Task: estimate the PET-OMAD-S (machine-learned potential) result for RhBiS (P2_13, No. 198).
Answer: lowest q = 0 optical phonon frequency ν_opt (minus sign if imaginary) 74.23 1/cm, orientation-averaged linear thermal expansion coefficient αL(300 K) 9.337 10⁻⁶/K, Grüneisen constant γ at 300 K 1.757, Cp (300 K) 70.17 J/(mol K) and 298.15 K entropy 94.56 J/(mol K)

Q: What does DFT-r2SCAN give for HgCu2SiS2Se2 (Fmm2, No. 42)?
A: The lowest q = 0 optical phonon frequency ν_opt (minus sign if imaginary) is 31.77 1/cm, the orientation-averaged linear thermal expansion coefficient αL(300 K) is 10.02 10⁻⁶/K, the Grüneisen constant γ at 300 K is 1.175, the Cp (300 K) is 184.48 J/(mol K) and the 298.15 K entropy is 282.56 J/(mol K).

Task: estimate the DFT-r2SCAN result for SrNiPdP2 (I-4m2, No. 119).
Answer: energy above the ground-state hull 81 meV atom⁻¹, E_coh 4.29 eV atom⁻¹, DOS at the Fermi level 0.42 per eV per atom, bare Sommerfeld coefficient 5.00 mJ/(mol K²) and mass per unit volume 6.33 g/cm^3

Q: What does DFT-r2SCAN give for Y6Ag2C (P2_1/c, No. 14)?
A: The energy above the ground-state hull is 1 meV atom⁻¹, the E_coh is 4.52 eV atom⁻¹, the DOS at the Fermi level is 1.02 per eV per atom, the bare Sommerfeld coefficient is 21.69 mJ/(mol K²) and the mass per unit volume is 5.43 g/cm^3.

Task: estimate the PBEsol+DMFT result for Co6Al2BC (R-3m, No. 166).
Answer: Sommerfeld coefficient γ 32.48 mJ/(mol K²)

Task: estimate the DFT-r2SCAN result for SnW2O8 (P2/c, No. 13).
Answer: isochoric heat capacity CV at T = 50 K 30 J/(mol K), isochoric heat capacity CV at T = 100 K 78 J/(mol K), isochoric heat capacity CV at T = 200 K 153 J/(mol K), isochoric heat capacity CV at T = 298 K 196 J/(mol K), isochoric heat capacity CV at T = 600 K 248 J/(mol K) and isochoric heat capacity CV at T = 1000 K 264 J/(mol K)

Task: estimate the DFT-r2SCAN result for β-diniobium carbide.
Answer: total e–ph coupling constant 0.33, proportion of the total e-ph coupling strength λ carried by the three lowest-lying branches 22 %, SC transition temperature (Tc) 0.00 K, anisotropic superconducting transition temperature 0.00 K, renormalized Sommerfeld coefficient γ0(1 + λep) 3.3 mJ/(K² mol of formula units) and density of states at the Fermi level for both spins 0.35 per eV per atom
Experimentally, NbC0.5 (alloy, orthorhombic) has a Sommerfeld coefficient of 0.839 mJ/(mol K²).

Task: estimate the PBEsol+DMFT result for WTiO4 (I4_1md, No. 109).
Answer: Sommerfeld coefficient γ 8.322 mJ/(mol K²)

Task: estimate the DFT-r2SCAN result for Zr2TiZn2 (Cmmm, No. 65).
Answer: energy above the ground-state hull 80 meV atom⁻¹, E_coh 3.98 eV atom⁻¹, DOS at the Fermi level 0.94 per eV per atom, bare Sommerfeld coefficient 11.05 mJ/(mol K²) and mass per unit volume 6.37 g/cm^3

Q: What does DFT-r2SCAN give for Ni3In (P6_3/mmc, No. 194)?
A: The energy above the ground-state hull is 51 meV atom⁻¹, the DOS at the Fermi level is 0.65 per eV per atom, the bare Sommerfeld coefficient is 6.12 mJ/(mol K²) and the mass per unit volume is 9.52 g/cm^3.
Measurements on Ni3In (P63/mmc) find a Sommerfeld coefficient of 51.6 mJ/(mol K²) (with the phonons' share taken from Ni₃Sn, at a low temperature, from the heat capacity, on a sintered polycrystal).

Task: estimate the DFT-r2SCAN result for Ba3ZnIrO6 (C2/c, No. 15).
Answer: vibrational contribution to the entropy at 50 K 33 J/(mol K), vibrational contribution to the entropy at 100 K 98 J/(mol K), vibrational contribution to the entropy at 200 K 213 J/(mol K), vibrational contribution to the entropy at 298 K 301 J/(mol K), vibrational contribution to the entropy at 600 K 476 J/(mol K) and vibrational contribution to the entropy at 1000 K 613 J/(mol K)

Q: What does PBEsol+DMFT give for NbMn8Co3 (P3m1, No. 156)?
A: The Sommerfeld coefficient γ is 96.36 mJ/(mol K²).

Task: estimate the PBEsol+DMFT result for the (010) facet of LaRh2Zn5 (Immm, No. 71) (3.7 Å film).
Answer: Sommerfeld coefficient γ 8.752 mJ/(mol K²)

Q: What does r2SCAN+rVV10 give for amorphous In95Ga5 oxide (remark: a learned potential made the glass)?
A: The phonon entropy at 300 K is 2.73 k_B per atom and the zero-point energy is 60.0 meV atom⁻¹.

Q: What does DFT-r2SCAN give for Nb2Co5ZnB2 (P4/mbm, No. 127)?
A: The energy above the ground-state hull is 54 meV atom⁻¹, the E_coh is 5.33 eV atom⁻¹, the DOS at the Fermi level is 0.58 per eV per atom, the bare Sommerfeld coefficient is 13.7 mJ/(mol K²) and the mass per unit volume is 8.60 g/cm^3.

Task: estimate the DFT-r2SCAN result for Ti2Zn2C (R-3m, No. 166).
Answer: energy above the ground-state hull 109 meV atom⁻¹, E_coh 4.45 eV atom⁻¹, DOS at the Fermi level 0.38 per eV per atom, bare Sommerfeld coefficient 4.45 mJ/(mol K²) and mass per unit volume 5.66 g/cm^3

Q: What does DFT-r2SCAN give for BaNi2Cu (R3m, No. 160)?
A: The energy above the ground-state hull is 29 meV atom⁻¹, the E_coh is 3.80 eV atom⁻¹, the DOS at the Fermi level is 0.59 per eV per atom, the bare Sommerfeld coefficient is 5.60 mJ/(mol K²) and the mass per unit volume is 6.65 g/cm^3.

Q: What does DFT-r2SCAN give for ZnGa8Al2 (C2/m)?
A: The energy above the ground-state hull is 108 meV atom⁻¹, the E_coh is 2.74 eV atom⁻¹, the DOS at the Fermi level is 0.34 per eV per atom, the bare Sommerfeld coefficient is 8.8 mJ/(mol K²) and the mass per unit volume is 5.77 g/cm^3.

Task: estimate the DFT-r2SCAN result for Ca2Pt4Ga3Al (P-4m2, No. 115).
Answer: energy above the ground-state hull 0.0 meV atom⁻¹, E_coh 4.90 eV atom⁻¹, DOS at the Fermi level 0.41 per eV per atom, bare Sommerfeld coefficient 9.7 mJ/(mol K²), mass per unit volume 9.85 g/cm^3 and ΔEf with SOC -0.976 eV atom⁻¹

Task: estimate the DFT-r2SCAN result for Ta4MoFe (P4/mmm, No. 123).
Answer: energy above the ground-state hull 17 meV atom⁻¹, E_coh 7.12 eV atom⁻¹, DOS at the Fermi level 0.57 per eV per atom, bare Sommerfeld coefficient 8.04 mJ/(mol K²), mass per unit volume 14.8 g/cm^3 and ΔEf with SOC -0.108 eV atom⁻¹

Task: estimate the DFT-r2SCAN result for NiCu5 (Cm, No. 8).
Answer: energy above the ground-state hull 28 meV atom⁻¹, E_coh 3.99 eV atom⁻¹, DOS at the Fermi level 0.45 per eV per atom, bare Sommerfeld coefficient 6.36 mJ/(mol K²) and mass per unit volume 9.26 g/cm^3

Task: estimate the DFT-r2SCAN result for Y2AgZn5 (Cmcm).
Answer: energy above the ground-state hull 38 meV atom⁻¹, E_coh 2.66 eV atom⁻¹, DOS at the Fermi level 0.49 per eV per atom, bare Sommerfeld coefficient 9.12 mJ/(mol K²) and mass per unit volume 6.71 g/cm^3

Task: estimate the DFT-r2SCAN result for Ti2MnCo (P4/mmm, No. 123).
Answer: energy above the ground-state hull 0.0 meV atom⁻¹, E_coh 4.62 eV atom⁻¹, DOS at the Fermi level 0.29 per eV per atom, bare Sommerfeld coefficient 2.72 mJ/(mol K²) and mass per unit volume 6.69 g/cm^3

Task: estimate the DFT-r2SCAN result for CaAgGa2 (Pnma).
Answer: energy above the ground-state hull 2 meV atom⁻¹, E_coh 3.11 eV atom⁻¹, DOS at the Fermi level 0.34 per eV per atom, bare Sommerfeld coefficient 3.20 mJ/(mol K²) and mass per unit volume 6.03 g/cm^3